Calculated properties

Formula, Symmetry, System, Theory, Calculated bandgap energy [eV], measured
InGa2AlP2N2, P2, "+2% uniaxial strain along [010], other dimensions held", r2SCAN meta-GGA, 0.00, -
stringhamite (CaCuSiO4·H2O), -, -, HSE06 hybrid DFT, 4.18, -
(OF3)(PF6), R3, -, HSE06 hybrid DFT, 2.95, -
LiIrSn2O6, No. 146, keeping the LiIrPb2O6 lattice, MS2, 0.00, -
Zr4PdPt3Ge4, No. 6, -, optB88-vdW, 0.00, -
Fe2Pt3Pd7, No. 12, "+5.4% shear, axes [010] and [100]", vdW-DF-cx, 0.00, -
keutschite (AgCu2AsS4), -, -, r2SCAN meta-GGA, 0.41, -
beta-GaS, -, -, evGW0, 2.71, "band gap 2.58 eV (2H beta layered hexagonal, 300 K, optical absorption)"
Tl2Bi2NpS6, No. 12, -, HSE06 hybrid DFT, 2.17, -
TiSiO4, No. 216, -, DD-r2SCANH, 8.68, -
1T-NbS2, -, -, optPBE-vdW, 0.00, "NbS2 (P63/mmc): band gap 0 eV (a metal, no gap)"
Ni13Pt3, No. 38, -, HSE06 hybrid DFT, 0.00, -